Simulation summary

| Compound | Symmetry | Case | Functional | Remark | Result | experiment |
|---|---|---|---|---|---|---|
| Ni8P2Sc | C2/m | - | r²SCAN | - | energy above hull 40 meV/atom; cohesive energy 4.87 eV/atom; states at Fermi level 0.65 per eV per atom; unenhanced Sommerfeld coefficient 16.9 mJ/(mol K²); density 7.51 g/cm³ | - |
| Co30P19Tm6 | P-6 | - | r²SCAN | - | energy above hull 7 meV/atom; states at Fermi level 0.33 per eV per atom; unenhanced Sommerfeld coefficient 42.9 mJ/(mol K²); density 8.65 g/cm³; net moment without 4f moments 8.81 μB per formula unit | - |
| Ga2Se4Sr | Cccm | - | r2SCAN+rVV10 | - | isochoric heat capacity (50 K) 65.1 J/(mol K); isochoric heat capacity (100 K) 120.4 J/(mol K); isochoric heat capacity (200 K) 156.1 J/(mol K); isochoric heat capacity (298 K) 165.9 J/(mol K); isochoric heat capacity (600 K) 172.2 J/(mol K); isochoric heat capacity (1000 K) 173.6 J/(mol K) | - |
| BaCr4Mn3O12 | Im-3 | - | r2SCAN+U | - | energy above hull 54 meV/atom; states at Fermi level 0.42 per eV per atom; unenhanced Sommerfeld coefficient 19.8 mJ/(mol K²); density 5.68 g/cm³ | - |
| Al3Er2N5 | Pmn21 | - | PET-OMat, harmonic, at constant volume, on a structure that the potential relaxed and DFT didn't | - | harmonic heat capacity at 298 K by a learned potential 178 J/(mol K) | - |
| As2PdTe2 | R-3m | - | r2SCAN+rVV10, harmonic | - | ratio of the lowest phonon gap's upper edge to its lower (1 if there is no gap) by r2SCAN 1; zero-point energy by r2SCAN 23.5 meV per atom; vibrational entropy at 298 K by r2SCAN 200.5 J/(mol K) | - |
| HfMn4Ta | P-6m2 | - | r²SCAN | - | energy above hull 2 meV/atom; cohesive energy 4.68 eV/atom; states at Fermi level 0.50 per eV per atom; unenhanced Sommerfeld coefficient 7.02 mJ/(mol K²); density 10.68 g/cm³; formation energy with spin-orbit coupling -0.141 eV/atom | - |
| Ca2K3O6U | C2/m | - | r2SCAN+U | - | isochoric heat capacity (50 K) 46 J/(mol K); isochoric heat capacity (100 K) 126 J/(mol K); isochoric heat capacity (200 K) 221 J/(mol K); isochoric heat capacity (298 K) 257 J/(mol K); isochoric heat capacity (600 K) 288 J/(mol K); isochoric heat capacity (1000 K) 295 J/(mol K) | - |
| BiRh2Y2 | P4/mbm | - | r²SCAN | - | energy above hull 135 meV/atom; cohesive energy 5.06 eV/atom; states at Fermi level 0.57 per eV per atom; unenhanced Sommerfeld coefficient 6.70 mJ/(mol K²); density 9.13 g/cm³; formation energy with spin-orbit coupling -0.755 eV/atom | - |
| an amorphous solid of 59.2% SiO2, 40.8% CaO by moles | - | - | r2SCAN+rVV10 | a learned potential made the glass | vibrational entropy at 300 K 2.03 k_B per atom; zero-point energy 88.8 meV/atom | - |
| NO2ReSr | Pmma | - | r²SCAN | - | energy above hull 0.0 meV/atom; cohesive energy 5.87 eV/atom; states at Fermi level 0.24 per eV per atom; unenhanced Sommerfeld coefficient 2.85 mJ/(mol K²); density 8.63 g/cm³; formation energy with spin-orbit coupling -1.894 eV/atom | - |
| NiScSn | P-62m | - | PBEsol+DMFT | - | electronic heat capacity coefficient γ 2.946 mJ/(mol K²) | - |
| Ga2Ge7 | R-3m | - | PET-MAD, harmonic, at constant volume, on a structure that the potential relaxed and DFT didn't | - | harmonic heat capacity at 298 K by a learned potential 208.8 J/(mol K) | - |
| GeMn2V | Fm-3m | - | r²SCAN | - | energy above hull 0.0 meV/atom; cohesive energy 4.00 eV/atom; states at Fermi level 0.25 per eV per atom; unenhanced Sommerfeld coefficient 2.32 mJ/(mol K²); density 6.98 g/cm³ | - |
| Ca3Mg7Pt4 | C2/m | - | r²SCAN | - | energy above hull 33 meV/atom; cohesive energy 3.64 eV/atom; states at Fermi level 0.38 per eV per atom; unenhanced Sommerfeld coefficient 12.6 mJ/(mol K²); density 5.94 g/cm³; formation energy with spin-orbit coupling -0.686 eV/atom | - |
| O7P2Rb2Yb | C2/c | - | r²SCAN | - | energy above hull 32 meV/atom; cohesive energy 5.20 eV/atom; states at Fermi level 0.13 per eV per atom; unenhanced Sommerfeld coefficient 3.7 mJ/(mol K²); density 4.66 g/cm³; formation energy with spin-orbit coupling -2.677 eV/atom | - |
| Al9Mg2Sr | R-3m | - | r²SCAN | - | energy above hull 54 meV/atom; cohesive energy 3.19 eV/atom; states at Fermi level 0.44 per eV per atom; unenhanced Sommerfeld coefficient 12.5 mJ/(mol K²); density 2.69 g/cm³ | - |
| Ca2NiRhSb2 | Ibam | - | r²SCAN | - | energy above hull 75 meV/atom; cohesive energy 4.00 eV/atom; states at Fermi level 0.56 per eV per atom; unenhanced Sommerfeld coefficient 7.98 mJ/(mol K²); density 5.98 g/cm³; formation energy with spin-orbit coupling -0.768 eV/atom | - |
| As2CaCo4 | P42/mnm | - | r²SCAN | - | energy above hull 99 meV/atom; cohesive energy 4.15 eV/atom; states at Fermi level 0.70 per eV per atom; unenhanced Sommerfeld coefficient 11.55 mJ/(mol K²); density 7.05 g/cm³ | - |
| Ag2HgS4Si | I-42m | - | r²SCAN | - | lowest optical phonon at the zone centre (negative if imaginary) 21.84 cm⁻¹; mean linear thermal expansion coefficient at 300 K 4.366 10⁻⁶/K; mean Grüneisen parameter at 300 K 0.496; heat capacity at constant pressure at 300 K 180.00 J/(mol K); entropy at 298.15 K 298.88 J/(mol K) | - |
| Ca3P2 | Ia-3 | - | r2SCAN+rVV10 | - | vibrational entropy (50 K) 10.5 J/(mol K); vibrational entropy (100 K) 42.0 J/(mol K); vibrational entropy (200 K) 103.5 J/(mol K); vibrational entropy (298 K) 147.5 J/(mol K); vibrational entropy (600 K) 231.0 J/(mol K); vibrational entropy (1000 K) 294.0 J/(mol K) | Ca3P2 (phase not stated): standard entropy 123.8 J/(mol K) (298 K) |
| F2Sr | P-62m | - | r2SCAN, harmonic, at constant volume | - | harmonic heat capacity at 298 K by r2SCAN 67.8 J/(mol K) | F2Sr (Fm-3m): heat capacity 69.99 J/(mol K) (298.15 K, evaluated compilation) |
| SrCrIrP2 | I-4m2 | - | r²SCAN | - | energy above hull 0.0 meV/atom; cohesive energy 4.76 eV/atom; states at Fermi level 0.34 per eV per atom; unenhanced Sommerfeld coefficient 4.05 mJ/(mol K²); density 7.04 g/cm³; formation energy with spin-orbit coupling -0.918 eV/atom | - |
| Ca3Cu4Ti3 | Pmmn | - | PET-MAD, harmonic, on a structure that the potential relaxed and DFT didn't | - | ratio of the lowest phonon gap's upper edge to its lower (1 if there is no gap) by a learned potential 1; zero-point energy by a learned potential 27.9 meV per atom; vibrational entropy at 298 K by a learned potential 361 J/(mol K) | - |
| Sc5Ir2 | C2/c | - | r²SCAN | - | energy above hull 37 meV/atom; cohesive energy 5.65 eV/atom; states at Fermi level 0.87 per eV per atom; unenhanced Sommerfeld coefficient 14.35 mJ/(mol K²); density 6.82 g/cm³; formation energy with spin-orbit coupling -0.739 eV/atom | - |
| Ba2ScAlTe5 | Cmc21 | - | r2SCAN+rVV10 | - | vibrational entropy (50 K) 72.9 J/(mol K); vibrational entropy (100 K) 173.7 J/(mol K); vibrational entropy (200 K) 307.8 J/(mol K); vibrational entropy (298 K) 392.4 J/(mol K); vibrational entropy (600 K) 546.3 J/(mol K); vibrational entropy (1000 K) 660.6 J/(mol K) | - |
| Fe5Si6V5 | Amm2 | - | r²SCAN | - | energy above hull 25 meV/atom; cohesive energy 5.08 eV/atom; states at Fermi level 0.54 per eV per atom; unenhanced Sommerfeld coefficient 20.5 mJ/(mol K²); density 6.03 g/cm³ | - |
| AgAlP2Se6 | C2 | - | r2SCAN+rVV10 | - | vibrational entropy (50 K) 54 J/(mol K); vibrational entropy (100 K) 137 J/(mol K); vibrational entropy (200 K) 263 J/(mol K); vibrational entropy (298 K) 350 J/(mol K); vibrational entropy (600 K) 516 J/(mol K); vibrational entropy (1000 K) 641 J/(mol K) | - |
| Nb3SbV8 | P3m1 | - | r²SCAN | - | energy above hull 90 meV/atom; cohesive energy 4.98 eV/atom; states at Fermi level 1.07 per eV per atom; unenhanced Sommerfeld coefficient 30.2 mJ/(mol K²); density 7.39 g/cm³; formation energy with spin-orbit coupling -0.047 eV/atom | - |
| ordered Ga0.5Al0.5As0.75P0.25 | Cmm2 | - | PET-OMAD-S (machine-learned potential) | - | lowest optical phonon at the zone centre (negative if imaginary) 68.93 cm⁻¹; mean linear thermal expansion coefficient at 300 K 4.212 10⁻⁶/K; mean Grüneisen parameter at 300 K 0.518; heat capacity at constant pressure at 300 K 44.92 J/(mol K); entropy at 298.15 K 59.16 J/(mol K) | - |
| LaVGeN | P4/nmm | on the lattice of LaNiGeN | PBEsol+DMFT | - | electronic heat capacity coefficient γ 6.340 mJ/(mol K²) | - |
| La2Ru5Si4 | Fmmm | - | r²SCAN | - | energy above hull 36 meV/atom; cohesive energy 6.10 eV/atom; states at Fermi level 0.18 per eV per atom; unenhanced Sommerfeld coefficient 4.6 mJ/(mol K²); density 7.69 g/cm³ | - |